Simulation summary

* NiPt2Cu in #123: r²SCAN + SOC magnetic anisotropy constant -1.54 MJ/m³, magnetic anisotropy energy -0.51 meV per magnetic atom, spin magnetisation 0.28 T
* MnRh4Zn3 in #47: r²SCAN + SOC magnetic anisotropy constant 0.29 MJ/m³, magnetic anisotropy field 1.7 T, magnetic hardness parameter 1.42, bound on the energy product 36 kJ/m³, spin magnetisation 0.43 T
* VMn3Rh4 in #47: r²SCAN + SOC magnetic anisotropy constant 0.66 MJ/m³, magnetic anisotropy energy 0.15 meV per magnetic atom, magnetic anisotropy field 1.1 T, magnetic hardness parameter 0.61, bound on the energy product 437 kJ/m³, spin magnetisation 1.48 T
* MnFe4SiB2 in #140: r²SCAN + SOC magnetic anisotropy constant -0.50 MJ/m³, magnetic anisotropy energy -0.049 meV per magnetic atom, spin magnetisation 1.62 T; vs measured: MnFe4SiB2 (alloy, tetragonal Cr5B3 type, I4/mcm): saturation moment per atom 1.065 μB (5 K, SQUID magnetometry)
* VPd9In2 in #123: r²SCAN + SOC magnetic anisotropy constant -0.15 MJ/m³, magnetic anisotropy energy -0.17 meV per magnetic atom
* ScTaFeRu in #99: r²SCAN + SOC magnetic anisotropy constant 0.27 MJ/m³, magnetic anisotropy energy 0.10 meV per magnetic atom
* FeV2Se4 in Cm: r²SCAN + SOC magnetic anisotropy constant 0.084 MJ/m³, magnetic anisotropy energy 0.024 meV per magnetic atom
* MnRh2Ir in #139: r²SCAN + SOC magnetic anisotropy constant -4.30 MJ/m³, magnetic anisotropy energy -1.5 meV per magnetic atom
* NiPt in #129: r²SCAN + SOC magnetic anisotropy constant 2.48 MJ/m³, magnetic anisotropy energy 0.40 meV per magnetic atom, magnetic anisotropy field 13 T, magnetic hardness parameter 3.82, bound on the energy product 42 kJ/m³, spin magnetisation 0.46 T; vs measured: Ni0.5Pt0.5 (alloy, Fm-3m): saturation moment per atom 0.22 μB (average moment per atom)
* Fe2PdPt6 in #12: r²SCAN + SOC magnetic anisotropy constant 3.12 MJ/m³, magnetic anisotropy energy 1.3 meV per magnetic atom, magnetic anisotropy field 10 T, magnetic hardness parameter 2.52, bound on the energy product 122 kJ/m³, spin magnetisation 0.78 T
* V2Te3 in #12: r²SCAN + SOC magnetic anisotropy constant 1.33 MJ/m³, magnetic anisotropy energy 0.50 meV per magnetic atom
* CoNi9Zn2 in #123: r²SCAN + SOC magnetic anisotropy constant 0.35 MJ/m³, magnetic anisotropy energy 0.028 meV per magnetic atom, magnetic hardness parameter 1.03, bound on the energy product 81 kJ/m³, spin magnetisation 0.64 T
* MnAu2(CN)8·8H2O in #2: r²SCAN + SOC magnetic anisotropy constant 0.0043 MJ/m³, magnetic anisotropy energy 0.014 meV per magnetic atom, spin magnetisation 0.11 T
* LaFeGa in #12: r²SCAN + SOC magnetic anisotropy constant 0.59 MJ/m³, magnetic anisotropy energy 0.24 meV per magnetic atom, magnetic anisotropy field 4.7 T, magnetic hardness parameter 2.75, bound on the energy product 20 kJ/m³, spin magnetisation 0.31 T
* Tl2MnF5·H2O in #63: r²SCAN + SOC magnetic anisotropy constant 0.66 MJ/m³, magnetic anisotropy energy 0.63 meV per magnetic atom
* MgZnMn4S8 in I-4m2: r²SCAN + SOC magnetic anisotropy constant -0.70 MJ/m³, magnetic anisotropy energy -0.29 meV per magnetic atom
* RbCrS2 in #166: r²SCAN + SOC magnetic anisotropy constant -0.037 MJ/m³, magnetic anisotropy energy -0.020 meV per magnetic atom, spin magnetisation 0.40 T
* Y2CoRh in P4/mmm: r²SCAN + SOC magnetic anisotropy constant 0.38 MJ/m³, magnetic anisotropy energy 0.19 meV per magnetic atom
* Cs2Mn3Se4 in #72: r²SCAN + SOC magnetic anisotropy constant 0.22 MJ/m³, magnetic anisotropy energy 0.12 meV per magnetic atom
* Rb2F13 in #2: r²SCAN + SOC magnetic anisotropy constant 0.011 MJ/m³, magnetic anisotropy energy 0.0080 meV per magnetic atom
* Zr2MnFe3 in R-3m: r²SCAN + SOC magnetic anisotropy constant 0.48 MJ/m³, magnetic anisotropy energy 0.068 meV per magnetic atom, magnetic anisotropy field 1.3 T, magnetic hardness parameter 0.85, bound on the energy product 165 kJ/m³, spin magnetisation 0.91 T